[HSE06 hybrid DFT] GdSeF (P4/nmm): computed band gap = 1.82 eV
[r2SCAN+rVV10] InSbS3 (#12): computed band gap = 1.30 eV
[HSE06 hybrid DFT] Ba3Cr2S6 (R-3c): computed band gap = 2.11 eV
[HISS] HfZr2Se6 (#162): computed band gap = 1.34 eV
[HSE06 hybrid DFT] Ag2Cr2RhS6 (#12): computed band gap = 0.00 eV
[HSE06 hybrid DFT] AuInSnTe4 (#82): computed band gap = 0.92 eV
[r2SCAN meta-GGA] Sn3Ge5 (#38): computed band gap = 0.00 eV
[HSE06 hybrid DFT] CuGaSe2 (copper gallium selenide) (#156): computed band gap = 0.00 eV; vs observed: CuGaSe2 (chalcopyrite, I-42d): band gap = 1.7 eV (298 K)
[r2SCAN meta-GGA] Ba2YTaO6 (I4/m): computed band gap = 4.09 eV; vs observed: Ba2YTaO6 (Fm-3m): band gap = 4.6 eV (powder, diffuse reflectance)
[HSE06 hybrid DFT] FrAgPuSe3 (#63): computed band gap = 0.96 eV
[HSE06 hybrid DFT] Pb2MgCl6 (#147): computed band gap = 4.83 eV
[HSE06 hybrid DFT] Rb2LiPdF6 (#139): computed band gap = 2.82 eV